[the RPA on formation and cohesion (on r2SCAN's orbitals)] MgZnS₂ (P4̄m2): cohesive energy E_coh from ACFDT-RPA = 3.34 eV atom⁻¹, formation energy E_f at the RPA level = -1.356 eV atom⁻¹
[BEEF-vdW] LiN3 (C2/m): mean atomic volume = 12 Å^3/atom
[hybrid DFT (HSE06)] Bi_Si at the NiSi(010)/Si(001) interface, 1.69 × 10¹⁴ atoms per square centimeter (remark: an idealized interface; the same calculation in r2SCAN failed its lab check): energy on the substitutional site in the interior of Si relative to the main interface site = 0.94 eV, relative energy (Si site in the 3rd Si atomic layer vs. main interface site) = 0.36 eV, energy difference ΔE for Si-site substitution in the first Si atomic layer, measured from the main interface site = 0.00 eV, site energy when replacing silicon in the interior of NiSi, with the main interface site taken as zero = 1.59 eV
[DFT (r2SCAN)] cinnabar mercury(II) telluride, (112̄0) plane strained biaxially by +2%: mean atomic volume = 34 Å^3/atom; vs observed: unstrained HgTe (F-43m): volume = 33.70 Å³/atom (diffraction)